Compound; Space group; Case; Theory; Result; lab value
Rb₂SnW₃O₁₂; No. 5; -; HSE06; "calculated minimum vertical gap between the valence and conduction bands 4.46 eV; calculated band gap including spin-orbit coupling 4.37 eV; calculated E_g^dir (with SOC) 4.39 eV"; -
ZrSnO₄; No. 13; -; HSE06; calculated minimum vertical gap between the valence and conduction bands 5.42 eV; -
NaIn₂NpBr₆; No. 146; -; r²SCAN+U; "calculated minimum vertical gap between the valence and conduction bands 2.79 eV; calculated band gap including spin-orbit coupling 2.73 eV"; -
chalcopyrite CdSiAs₂; -; geometry: r2SCAN; evGW0; calculated minimum vertical gap between the valence and conduction bands 1.55 eV; band gap = 1.55 eV
AlCrMoO₆; No. 102; -; r²SCAN+U; calculated minimum vertical gap between the valence and conduction bands 1.37 eV; -
BaCu2ZrSe4; I222; -; r²SCAN+rVV10; calculated minimum vertical gap between the valence and conduction bands 1.37 eV; -
BaAc2I8; C2/m; -; r²SCAN+rVV10; "calculated minimum vertical gap between the valence and conduction bands 3.10 eV; calculated band gap including spin-orbit coupling 2.75 eV"; -
Li₂MgPdF₆; No. 1; -; HSE06; "calculated minimum vertical gap between the valence and conduction bands 3.72 eV; calculated band gap including spin-orbit coupling 3.63 eV"; -
CaAg5F8; I-4; -; HSE06; calculated minimum vertical gap between the valence and conduction bands 1.75 eV; -
tetragonal AgTaO₃; -; -; HSE06; "calculated minimum vertical gap between the valence and conduction bands 3.19 eV; calculated band gap including spin-orbit coupling 3.13 eV; calculated E_g^dir (with SOC) 3.13 eV"; -
YSi₄B₁₈C; No. 12; -; r2SCAN; calculated minimum vertical gap between the valence and conduction bands 1.68 eV; -
CsNaNp₂Cl₈; No. 12; -; HSE06; calculated minimum vertical gap between the valence and conduction bands 3.63 eV; -